DFT results

1T-tin(IV) selenide, temperature: 300 by Boltzmann equation in r2SCAN+rVV10 -> mean lattice thermal conductivity in r2SCAN with dispersion forces at 300 K 6.97 W/(m K), lattice thermal conductivity in its worst direction at 300 K by the Boltzmann equation in r2SCAN 1.53 W/(m K), ratio of the best direction's lattice thermal conductivity to the worst's at 300 K by the Boltzmann equation in r2SCAN 6.35, mean width of the phonons, as a share of their frequency, at 300 K by the Boltzmann equation in r2SCAN 1.54 %, share of the lattice thermal conductivity that is tunnelling between modes at 300 K by the Boltzmann equation in r2SCAN 1.07 % [experimental value: thermal conductivity 0.9 W/(m K) (single crystal, along c, 300 K, laser flash)]
2H-SiC (P63mc), temperature: 300 by Boltzmann equation in r2SCAN+rVV10 -> mean lattice thermal conductivity in r2SCAN with dispersion forces at 300 K 492.0 W/(m K), lattice thermal conductivity in its worst direction at 300 K by the Boltzmann equation in r2SCAN 442.88 W/(m K), ratio of the best direction's lattice thermal conductivity to the worst's at 300 K by the Boltzmann equation in r2SCAN 1.17, mean width of the phonons, as a share of their frequency, at 300 K by the Boltzmann equation in r2SCAN 0.13 %, share of the lattice thermal conductivity that is tunnelling between modes at 300 K by the Boltzmann equation in r2SCAN 0.01 % [experimental value: SiC (α, P63mc): thermal conductivity 490 W/(m K) (300 K)]
PtSSi (R3m), temperature: 300 by Boltzmann equation in r2SCAN+D4 -> mean lattice thermal conductivity in r2SCAN with dispersion forces at 300 K 59.0 W/(m K), lattice thermal conductivity in its worst direction at 300 K by the Boltzmann equation in r2SCAN 44.77 W/(m K), ratio of the best direction's lattice thermal conductivity to the worst's at 300 K by the Boltzmann equation in r2SCAN 1.48, mean width of the phonons, as a share of their frequency, at 300 K by the Boltzmann equation in r2SCAN 0.44 %, share of the lattice thermal conductivity that is tunnelling between modes at 300 K by the Boltzmann equation in r2SCAN 0.14 %